{"formula": "Ca₃Au₄Zn₄", "sg": "Immm", "xc": "r2SCAN", "colour CIELAB (L*)": 85, "colour CIELAB (a*)": 4, "colour CIELAB (b*)": 3, "colour CIELAB (C*)": 5}
{"formula": "V₂Os₃Al", "sg": "P4/mmm", "case": "neutral Al vacancy defect, μ_Al at the Al-rich limit", "xc": "r2SCAN", "formation energy [eV]": 3.02}
{"formula": "CsTl₃Mn₂Sn₂Te₈", "sg": "P222", "xc": "r2SCAN+rVV10", "net magnetic moment [μB per atom]": 0.00}
{"formula": "Ge(IO₃)₄", "sg": "P-1", "xc": "r2SCAN+rVV10", "volume [Å³ per atom]": 14.4}
{"formula": "In₂Al₂P₃Sb", "sg": "Cm", "case": "at the lattice parameters of Ga₂Al₂P₃Sb", "xc": "HSE06", "mean distance to the nearest neighbour [Å]": 2.379, "mean distance from the In site to its 4 nearest neighbours [Å]": 2.553}
{"formula": "Rb₂LiEuBr₆", "sg": "Fm-3m", "xc": "r2SCAN+rVV10", "field gradient's asymmetry (Br)": 0.26, "quadrupole coupling size (Br) [MHz]": 67.6, "highest NQR line (Br) [MHz]": 34.2}
{"formula": "CoNi₂", "sg": "Immm", "case": "neutral Ni vacancy defect", "xc": "r2SCAN with the RPA's correction", "energy of a vacancy of Ni with the RPA's correction [eV]": 1.73}
{"formula": "half-Heusler TaFeSb", "xc": "r2SCAN", "computed band gap [eV]": 1.08, "observed": "band gap = 0.53 eV (room-temperature FTIR reflectance)"}